Simulation summary

PET-OMat-S (machine-learned potential) run on ScHf2B6 (P6/mmm) finished: V/N = 10.0 Å3/atom
r2SCAN+rVV10 run on Ni₃Te₂ (P2₁/m) finished: V/N = 17.0 Å3/atom; vs expt.: volume = 17.41 Å³/atom (diffraction)
PET-OMat-S (machine-learned potential) run on NbNiGe (I4/mmm) finished: V/N = 14.6 Å3/atom
r2SCAN run on RbNdTc₂O₆ (R3) finished: V/N = 12.5 Å3/atom
r2SCAN+rVV10 run on MnC₆O₂N₆H₈ (C2/m) finished: V/N = 10.9 Å3/atom
r2SCAN run on V₂AuGe (P1̄) finished: V/N = 15.0 Å3/atom
r2SCAN run on La₂Pt₄ZnSi₃ (P4̄m2) finished: V/N = 18.5 Å3/atom
HSE06+D3(BJ) run on Nb₃S₂ (I4/mmm) (remark: doubtful: this method may have relaxed the cell to another structure than the given one) finished: V/N = 15.5 Å3/atom